When NbPd2 [Immm] is calculated with PBEsol (remark: without LO-TO splitting), the highest-frequency Γ mode without LO–TO splitting is 200 1/cm.
We ran r2SCAN on BaCu2S2 [I4/mmm] (remark: without LO-TO splitting) and found that its highest-frequency Γ mode without LO–TO splitting is 296 1/cm.
We ran PBEsol on Ca4AsTe2Cl [I4/mmm] (remark: without LO-TO splitting) and found that its highest-frequency Γ mode without LO–TO splitting is 215 1/cm.
When Cu2AuPSe4 [I-42m] is calculated with r2SCAN (remark: has imaginary modes; without LO-TO splitting), the highest-frequency Γ mode without LO–TO splitting is 354 1/cm.
When Ca5NbN5 [Cm] is calculated with r2SCAN (remark: without LO-TO splitting), the highest-frequency Γ mode without LO–TO splitting is 807 1/cm.
We ran r2SCAN+rVV10 on Zr3TiS8 [R-3m] (remark: without LO-TO splitting) and found that its highest-frequency Γ mode without LO–TO splitting is 338 1/cm.
We ran r2SCAN+rVV10 on V2O5 [Pnma] (remark: without LO-TO splitting) and found that its highest-frequency Γ mode without LO–TO splitting is 1104 1/cm. Measurements on V2O5 (Pmmn) find a highest zone-centre phonon of 992 cm⁻¹ (Raman spectroscopy).
We ran SevenNet-l3i5 (machine-learned potential) on L21 TiCo2Al (+1% strain applied along the [110] axis) (remark: without LO-TO splitting) and found that its highest-frequency Γ mode without LO–TO splitting is 263 1/cm.
When VMnAl2 [F-43m] is calculated with HISS (remark: without LO-TO splitting), the highest-frequency Γ mode without LO–TO splitting is 445 1/cm.
We ran HSE06 on SrAl2P2 [R-3m] (remark: without LO-TO splitting) and found that its highest-frequency Γ mode without LO–TO splitting is 449 1/cm.
When HfMoN [P4/nmm] is calculated with PBEsol (remark: without LO-TO splitting), the highest-frequency Γ mode without LO–TO splitting is 591 1/cm.
When Hf2WN3 [Immm] is calculated with PET-OMat-S (machine-learned potential) (remark: without LO-TO splitting), the highest-frequency Γ mode without LO–TO splitting is 520 1/cm.
We ran r2SCAN on Mg3Sn [P6_3/mmc] (remark: without LO-TO splitting) and found that its highest-frequency Γ mode without LO–TO splitting is 260 1/cm.
When Gd3InO6 [R-3] is calculated with PBEsol (remark: without LO-TO splitting), the highest-frequency Γ mode without LO–TO splitting is 579 1/cm.
We ran r2SCAN on YGaSe2 [R-3m] (remark: without LO-TO splitting) and found that its highest-frequency Γ mode without LO–TO splitting is 204 1/cm.
We ran BLYP on FrLi2As [Pmmn] (remark: without LO-TO splitting) and found that its highest-frequency Γ mode without LO–TO splitting is 408 1/cm.